| Formula | Space group | System | measured | Method | Remark | Result |
|---|---|---|---|---|---|---|
| Sr₂Cu(AsO₄)₂ | C2/m, no. 12 | - | - | r2SCAN meta-GGA | - | elastic constant (C44) 4.6 GPa; elastic constant (C55) 23.3 GPa; elastic constant (C66) 18.1 GPa; elastic constant (C15) 3.7 GPa; elastic constant (C25) 3.4 GPa; elastic constant (C35) -3.1 GPa |
| KUNb₆Cl₁₈ | R3, no. 146 | - | - | r2SCAN+U | - | computed least direct gap 0.93 eV; computed band gap with spin-orbit coupling 0.70 eV |
| Li4Ca2MgSi2N6 | C2/m | - | - | r2SCAN meta-GGA | - | nearest neighbours (Si–N) 1.74 Å; nearest neighbours (Li–N) 2.11 Å; nearest neighbours (Mg–N) 2.19 Å; nearest neighbours (Ca–N) 2.42 Å |
| cubic SrTiO₃ | Pm3̄m, no. 221 | under +4.5% shear between [001] and [110] | SrTiO3 (Pm-3m): electron mass = 1.8 mₑ (roughly, a density-of-states mass, at light doping, below 9 K, from the electronic specific heat, on Nb-doped single crystals) | LAK | - | mean electron mass 0.64 electron masses |
| CaGeP₂O₈ | C2/c, no. 15 | - | - | HSE06 hybrid DFT | - | computed band gap 6.3 eV |
| Ba₂Pt₄Sn₃Ge | P4̄m2, no. 115 | - | - | r2SCAN meta-GGA | - | field gradient Vzz (Ba) 0.74 ×10²¹ V/m²; field gradient's asymmetry (Ba) 0.76; quadrupole coupling size (Ba) 4.21 MHz; highest NQR line (Ba) 2.30 MHz; field gradient Vzz (Ge) -6.92 ×10²¹ V/m²; field gradient's asymmetry (Ge) 0.00 |
| ZrRuSn | P6̄2m, no. 189 | - | - | r2SCAN meta-GGA | - | field gradient Vzz (Zr) 4.02 ×10²¹ V/m²; field gradient's asymmetry (Zr) 0.51; quadrupole coupling size (Zr) 17.1 MHz; highest NQR line (Zr) 4.90 MHz; field gradient Vzz (Sn) 16.3 ×10²¹ V/m²; field gradient's asymmetry (Sn) 0.13 |
| Sc5Si3 on Si(001), with segregated Pt | - | - | - | r2SCAN meta-GGA | - | interface energy 0.37 J/m² |
| Co₈GaGe₇ | R3, no. 146 | - | - | r2SCAN meta-GGA | - | largest atomic moment 0.93 μB; magnetisation 0.00 T; size of the spin polarisation at Fermi level 0.00 %; lead of parallel spins over the best other order -9 meV per magnetic atom |
| tetragonal LaC₂ | - | - | - | r2SCAN meta-GGA | - | phonon energy below which half of the resistivity at 77 K lies 12 meV |
| KFeH₄P₄O₁₄ | P1̄, no. 2 | - | - | HSE06 hybrid DFT | - | computed least direct gap 4.41 eV |
| CrVO4-type InVO₄ | - | Va_O, 8f position, fractional coordinates 0, 0.25, 0.05, synthesis conditions most favouring the defect | - | r2SCAN with HSE06 band edges | - | formation energy with Fermi level at valence band top (charge +1) -0.61 eV; formation energy with Fermi level at valence band top (charge 0) 2.31 eV; formation energy with Fermi level at valence band top (charge -1) 6.07 eV |
| CdAl4As4Se | R3m | Al on Cd's site | - | HSE06 hybrid DFT | - | transition level above valence band (+1/0) 2.19 eV; transition level below conduction band (+1/0) 0.04 eV |
| chalcopyrite CuGaTe2 | I-42d | temperature: 300 | thermal conductivity = 5.5 W/(m K) (polycrystal, 97% dense, 300 K, absolute steady-state method) | r2SCAN meta-GGA | - | lattice thermal conductivity along c at 300 K by the Boltzmann equation in r2SCAN 11.77 W/(m K) |
| Fr2PdC2 | P-3m1 | - | - | r2SCAN shifted to the HSE06 gap | - | computed onset above band gap 0.00 eV; onset of direct absorption at 10 per μm 2.59 eV; direct absorption at 589 nm 0.00 per μm; efficiency of an ideal solar cell 0.5 μm thick by direct absorption 11.9 % |
| LaY₄Sc | C2/m, no. 12 | - | - | r2SCAN meta-GGA | - | computed band gap 0.0 eV |
| wurtzite InN | P63mc | - | volume = 15.39 Å³/atom (diffraction) | SCAN | - | volume 16 Å³ per atom |
| CuUF₆ | P1̄, no. 2 | - | - | r2SCAN+U | - | effective density of valence states at 300 K 4.3e+20 per cm³; distance to the next valence band of its spin 0.48 eV; distance to the valence top of the other spin 1.67 eV |
| Na₂ZnSn₂S₆ | Fdd2, no. 43 | - | band gap = 2.71 eV (orthorhombic) | r2SCANh | - | computed least direct gap 2.86 eV |
| SmZnPO | R3̄m, no. 166 | - | - | r2SCAN meta-GGA | - | rms displacement along one axis at 298 K (Sm) 0.068 Å; rms displacement along one axis at 298 K (Zn) 0.092 Å; rms displacement along one axis at 298 K (P) 0.076 Å; rms displacement along one axis at 298 K (O) 0.078 Å |
| Mg₂IrAg | P4/mmm, no. 123 | - | - | r2SCAN meta-GGA | - | width of hyperbolic range 0.00 eV; mean interband ε2 from 800 to 2500 nm 29 |
| PtS | P4₂/m, no. 84 | T/K = 600 | - | r2SCAN meta-GGA | - | lattice thermal conductivity within one 100 nm grain (a) 7.7 W/(m K); lattice thermal conductivity within one 100 nm grain (b) 7.7 W/(m K); lattice thermal conductivity within one 100 nm grain (c) 6.9 W/(m K) |
| CsAgCl2 | Cmcm | Cs vacancy | - | r2SCAN+rVV10 with HSE06 band edges | further charges may be stable | transition level above valence band (0/-1) 0.93 eV; transition level below conduction band (0/-1) 2.86 eV |
| MgPd₅Al | P4/mmm, no. 123 | - | - | r2SCAN meta-GGA | - | plasma frequency 5.23 eV; rms Fermi velocity 6.36 ×10⁵ m/s; resistivity times mean free path 12.8 ×10⁻¹⁶ Ω m²; lowest plasma frequency 5.17 eV; highest plasma frequency 5.25 eV; resistivity times mean free path along best axis 12.7 ×10⁻¹⁶ Ω m² |